Computed values

CaV2O5 (Cmcm) was studied in r2SCAN+U, where its average volume per atom equals 14 Å3/atom.
rhombohedral PtAu₃ intermetallic (R3̄m) was studied in EAM (force field), where its average volume per atom equals 17 Å3/atom.
Within DFT (r2SCAN), Ti2BN (Cmcm) (+3% uniaxial strain along [010]) is found to have an average volume per atom of 10 Å3/atom.
triclinic Cs₂RhNp₂Se₆ (cesium rhodium neptunium selenide) (P1̄) was studied in r2SCAN+rVV10, where its average volume per atom equals 32 Å3/atom.
Within DFT (r2SCAN), CaBi2PtO6 (R3) is found to have an average volume per atom of 14 Å3/atom.
trigonal ordered W₀.₅Mo₀.₅SiC₂ (P3m1) (+2% uniaxial strain parallel to [0001]) was studied in DFT (r2SCAN), where its average volume per atom equals 12 Å3/atom.
Within DFT (LDA), Zr3O (R32) is found to have an average volume per atom of 17 Å3/atom. In the lab, Zr3O (R-3c) shows a volume of 17.83 Å³/atom (diffraction).
Within r2SCAN+U, monoclinic Sc₂V₄O₉ (scandium vanadium oxide) (P2/c) is found to have an average volume per atom of 11 Å3/atom.